Simulation summary

## cubic Cs₂RbAlCl₆ (#225)
DFT (r2SCAN) results
volume: 32 Å³ per atom

## monoclinic WCl₄ (#12)
DFT (PBE) results
volume: 29 Å³ per atom

## monoclinic InTaO₄ (#12)
DFT (PBEsol) results
volume: 14 Å³ per atom
lab value: InTaO4 (P2/c): volume 11.98 Å³/atom (diffraction)

## tetragonal Co₂RhAl₃ (#123)
hybrid DFT (HSE06) results
volume: 12 Å³ per atom

## La2Be30Si3 (P-6)
DFT (r2SCAN) results
volume: 10 Å³ per atom

## orthorhombic Mg₂Zn₄Ga₅ (#71)
DFT (r2SCAN) results
volume: 17 Å³ per atom

## rhombohedral Sn₂Pb₃Se₃Te₂ (#166)
PET-OMat-S (machine-learned potential) results
volume: 31 Å³ per atom

## monoclinic TaWRu₄Ir₂ (#12)
DFT (r2SCAN) results
volume: 14 Å³ per atom

## tetragonal YFeRhGe₂ (#119)
DFT (r2SCAN) results
volume: 17 Å³ per atom

## orthorhombic SrPdFeP₂ (#22)
DFT (PBEsol) results
volume: 18 Å³ per atom

## rhombohedral Ta₃Mn₂ (#166)
DFT (r2SCAN) results
volume: 15 Å³ per atom

## CaAuSb (F-43m)
DFT (r2SCAN) results
volume: 26 Å³ per atom
lab value: CaAuSb (P63/mmc): volume 23.85 Å³/atom (diffraction)